DFT results

| compound | space group | system | theory | remark | result |
|---|---|---|---|---|---|
| CePd2Al3 | #191 | - | r2SCAN meta-GGA | One compound that might be among its lowest competing phases, CePdAl (from the Materials Project, space group Pmmn, with 42 atoms in its primitive cell), went uncalculated, so the energy above the hull may be too low | energy above the convex hull 0.0 meV per atom |
| Ge$_6$Se$_8$Sn | R$\bar{3}$ | two-dimensional structure, 1L | HISS | - | calculated bandgap energy 1.4 eV |
| CoMnO$_6$Se | C2/c | - | r2SCAN+U | - | magnitude of the Mn quadrupole coupling constant 36.4 MHz; highest zero-field quadrupole resonance frequency of the Mn nuclei 10.7 MHz; V$_{zz}$(Se) 3.75 ×10²¹ V/m²; asymmetry parameter of the electric field gradient at Se 0.57 |
| Fe$_2$GaRu | P4/mmm | - | r2SCAN meta-GGA | - | lightness (L*) 82; CIE a* -1; b* coordinate in CIELAB colour space 6; chroma in the CIE L*a*b* colour space 7 |